First-principles data

Task: estimate the HSE06+SOC result for holes in CaNbF7 (P21/m).
Answer: Seebeck coefficient at 600 K (doping 1e+18 per cm³) 780 μV/K, Seebeck coefficient at 600 K (doping 1e+19 per cm³) 582 μV/K, Seebeck coefficient at 600 K (doping 1e+20 per cm³) 384 μV/K and Seebeck coefficient at 600 K (doping 1e+21 per cm³) 192 μV/K

Q: What does r²SCAN give for RbGdFeO3 (P21/m)?
A: The mean spins with what they induce (Gd) is 6.97 μB and the mean spins with what they induce (Fe) is 3.9 μB.

Q: What does GGA-PBEsol give for orthorhombic Ta-Ru compound Ta₃Ru (Immm, orthorhombic)?
A: The density of states within about 0.2 eV of the Fermi level is 0.549 states/eV per atom and the mean Fermi velocity is 5.125 10⁵ m/s.

Task: estimate the r²SCAN result for tetragonal Sn₄GeTe₅ (I4, tetragonal).
Answer: lowest optical phonon at the zone centre (negative if imaginary) -32.72 cm⁻¹

Q: What does PET-OMat-S (machine-learned potential) give for LaIrH6 (R-3m) (on the lattice of LaCrH6)?
A: The elastic constant C44 is 27.45 GPa, the Poisson's ratio (Hill average) is 0.242, the longitudinal speed of sound in a polycrystal is 3.803 km/s, the transverse speed of sound in a polycrystal is 2.219 km/s and the elastic Debye temperature is 345.6 K.

Q: What does r²SCAN give for Vac_Ba⁰ in hexagonal barium chromium nitride Ba₃CrN₃ (P6₃/m, hexagonal) (barium chemical potential at its upper limit)?
A: The change of net moment is 0.0 μB.

Task: estimate the r²SCAN+SOC result for electrons in the conduction band of monoclinic tritin octafluoride (P2₁/c, monoclinic).
Answer: highest power factor over relaxation time (300 K) 14 ×10¹⁰ W/(m K² s), highest power factor over relaxation time (600 K) 33 ×10¹⁰ W/(m K² s) and highest power factor over relaxation time (900 K) 43 ×10¹⁰ W/(m K² s)

Experiment gives C12H12Cl4N2O2Pu (P-1) a volume of 12.38 Å³/atom (100 K, diffraction).
Q: What does r²SCAN+rVV10 give for triclinic C₁₂H₁₂Cl₄N₂O₂Pu (P-1, triclinic)?
A: The volume is 12.2 Å³/atom.

Task: estimate the r²SCAN result for rhombohedral yttrium zirconium niobium boride YZrNbB₆ (R3m, rhombohedral).
Answer: volume 10.4 Å³/atom

Q: What does r²SCAN+rVV10 give for triclinic C₁₂H₁₀N₂O₇S₂Zn₂ (P-1, triclinic)?
A: The shear modulus is 9.3 GPa, the Young's modulus is 24.6 GPa, the Poisson ratio is 0.31, the density is 2.31 g/cm³, the hydrostatic bulk modulus is 19.6 GPa and the universal anisotropy index is 3.4.

Task: estimate the r²SCAN result for Se_N in orthorhombic hafnium aluminum nitride Hf₃AlN (Cmcm, orthorhombic) (1 in every 6 substituted) (remark: doubtful).
Answer: substitution energy 3.17 eV

Q: What does r²SCAN+D3(BJ) give for rhombohedral Hf₃S₃Se₂Te (R3, rhombohedral)?
A: The hole mass (harmonic mean over directions) is 0.289 m_e.